First-principles data

IPoSb [P3m1, trigonal] by HSE06 with spin-orbit coupling -> Rashba coefficient of the valence edge in HSE06 4.08 eV Å, overall share of the conduction edge's spins on one axis in HSE06 50 %, excess of the least direct gap over the band gap with spin-orbit coupling in HSE06 0.04 eV, overall share of the valence edge's spins on one axis in HSE06 50 %, valley splitting of the valence edge in HSE06 0.000 meV
CrMnSe2 [Pmc21, orthorhombic] by r2SCAN+rVV10 -> volume 23.9 Å³ per atom
BeCN2 [Cmme, orthorhombic] by r2SCAN -> density 1.75 g/cm³, cohesive energy 5.70 eV/atom
rhombohedral arsenous iodide by r2SCAN+D4 -> volume 40.2 Å³ per atom; vs measured: volume 40.19 Å³/atom (diffraction)
Fe2KO4Rb [I-4, tetragonal] by r2SCAN -> density 3.84 g/cm³, energy above competing phases 4 meV/atom, cohesive energy 4.57 eV/atom
beryllium telluride [F-43m, cubic] by mBJ -> hole mass (harmonic mean over directions) 0.325 m_e
gamma-titanium monoaluminide, at 4 GPa by PBEsol -> density of states within about 0.2 eV of the Fermi level 0.887 states/eV per atom, mean Fermi velocity 3.742 10⁵ m/s, Drude plasma energy (mean over directions) 5.041 eV, Drude plasma energy (in the basal plane) 5.209 eV, Drude plasma energy (along c) 4.688 eV, resistivity times mean free path, ρλ (mean over directions) 8.391 10⁻¹⁶ Ω m²
tetragonal Na3PS4 [P-421c] by HSE06 -> calculated least direct gap 3.32 eV; vs measured: band gap 4.05 eV (powder, UV-vis diffuse reflectance)
CuO2Sr [Cmcm, orthorhombic] by r2SCAN -> density 5.34 g/cm³, cohesive energy 4.78 eV/atom; vs measured: density 5.32 g/cm³ (single crystal, X-ray density)
thorium orthogermanate [I41/a, tetragonal] by r2SCAN -> electronic permittivity 4.11, lowest optical vibration 112 cm⁻¹, highest vibration at Γ, with the longitudinal shift 803 cm⁻¹, width of negative permittivity between 770 and 1250 cm⁻¹ 0 cm⁻¹
CsO5TeV [P21/c, monoclinic] by r2SCAN -> electron self-trapping energy 1.14 eV, depth of the self-trapped electron's level 2.41 eV, depth of the level of an electron self-trapped on V 2.41 eV
NiO4Pd [P2/c, monoclinic] by r2SCAN+rVV10 -> density 6.07 g/cm³, cohesive energy 4.13 eV/atom
zinc-blende Si0.5Ge0.5 [F-43m, cubic], at 2 GPa by revTPSS -> calculated band gap 0.48 eV; vs measured: Si0.5Ge0.5 (alloy, amorphous): optical gap 1.43 eV (film, hydrogenated a-Si,Ge:H, about 50 at.% Ge, magnetron sputtered, Tauc plot)
RuSSe [P213, cubic] by HSE06 -> band gap by HSE06 1.41 eV
GaO6SbSr2 [I4/m, tetragonal] by r2SCAN -> Fröhlich coupling α of the electrons 1.57, binding of the electrons' large polaron 103.2 meV, electronic permittivity behind the polarons 3.99, static permittivity behind the polarons 17.5, mean energy of the longitudinal polar phonons 64 meV
hexagonal diamond Si [P63/mmc], at 8 GPa by revPBE -> volume 19.2 Å³ per atom; vs measured: Si (Fd-3m) at ambient pressure: volume 20.02 Å³/atom (298 K, diffraction)
rock-salt CaS [Fm-3m], +0.75% biaxial strain in the (001) plane by PBEsol on HSE06 bands + SOC -> electron mobility at 300 K (mean over directions) 76.18 cm²/(V s), electron mobility at 300 K (in the strained plane, on average) 78.01 cm²/(V s), electron mobility at 300 K (normal to the strained plane) 72.51 cm²/(V s)
2H-zinc monosulfide by PBEsol -> lowest optical phonon at the zone centre (negative if imaginary) 68.74 cm⁻¹, mean lattice thermal conductivity at 300 K 42.08 W/(m K), lattice thermal conductivity across the c axis at 300 K 41.88 W/(m K), mean lattice thermal conductivity at 300 K with a single isotope of each element 48.08 W/(m K); vs measured: ZnS (cubic, F-43m): thermal conductivity 27 W/(m K) (single crystal, undoped); ZnS (wurtzite, P63mc): thermal conductivity 27 W/(m K) (in the basal plane)
LiRhSiO4 [Pnma] by r2SCAN -> calculated least direct gap 1.74 eV
Bi3ITe [R3m, rhombohedral] by rev-vdW-DF2 -> formation energy -0.19 eV per atom
rock-salt cadmium monoxide, biaxially strained by -1.5% in the (111) plane by PBEsol (remark: doubtful) -> density of states within about 0.2 eV of the Fermi level 0.042 states/eV per atom
zinc hydroxide fluoride [Pmn21, orthorhombic] by r2SCAN -> least principal strain coefficient in a field along the polar axis -6.9 pC/N, largest coupling of a shear thickness vibration 8.5 %, largest transverse coefficient e31,f of a clamped film 0.84 C/m², largest harvesting figure e31,f²/ε 7.8 GPa
SSeZr [P3m1, trigonal] by r2SCAN+D4 -> holes' least distance to the next band, among the states near their edge 0.00 eV, hole mass in the lightest direction 0.35 mₑ, hole mass in the heaviest direction 1.54 mₑ, holes' distance to the next band at their edge 0.00 eV
BaTl2Ga2 [I4/mmm] by r2SCAN -> volume 27.4 Å³ per atom
rock-salt tin monoarsenide [Fm-3m, cubic], uniaxially strained by +2% along [001], zero transverse strain by PBEsol -> resistivity times mean free path, ρλ (in the basal plane) 9.318 10⁻¹⁶ Ω m², resistivity times mean free path, ρλ (along c) 9.390 10⁻¹⁶ Ω m², energy relative to the unstrained cell 4.406 meV/atom, uniaxial stress, positive in tension 2.976 GPa
C2TaZr [R-3m, rhombohedral] by r2SCAN -> volume 12.0 Å³ per atom
LaAc3Fe4O12 [Pmc21] by r2SCAN+U -> density 8.15 g/cm³, energy above competing phases 2 meV/atom
HgK2Te4Ti [I-42m, tetragonal], biaxially strained by -1.5% in the (001) plane by MACE-MPA-0+D3(BJ) (machine-learned potential) -> lowest optical phonon at the zone centre (negative if imaginary) 23.14 cm⁻¹
MnSn [P63/mmc, hexagonal] by r2SCAN -> density 6.93 g/cm³, energy above competing phases 64 meV/atom, cohesive energy 3.23 eV/atom, states at Fermi level 0.36 per eV per atom
O6SnTa2 [C2/c, monoclinic] by PBE -> density 7.94 g/cm³, energy above competing phases -29 meV/atom, cohesive energy 6.76 eV/atom
rock-salt zirconium(IV) carbide [Fm-3m, cubic] by PBE -> elastic constant C44 152.9 GPa, Poisson's ratio (Hill average) 0.206, longitudinal speed of sound in a polycrystal 8.183 km/s, transverse speed of sound in a polycrystal 4.977 km/s, elastic Debye temperature 695.4 K; vs measured: C44 159.3 GPa (cubic, single crystal, 298 K), Poisson's ratio 0.19 (cubic), longitudinal speed of sound 8.24 km/s (298 K), Debye temperature 700 K (from elastic constants, per gram-atom of alloy)
SrP2O6 [C2221] by r2SCAN -> density 3.21 g/cm³, cohesive energy 5.53 eV/atom; vs measured: SrP2O6 (amorphous): density 3.15 g/cm³ (melt-quenched glass)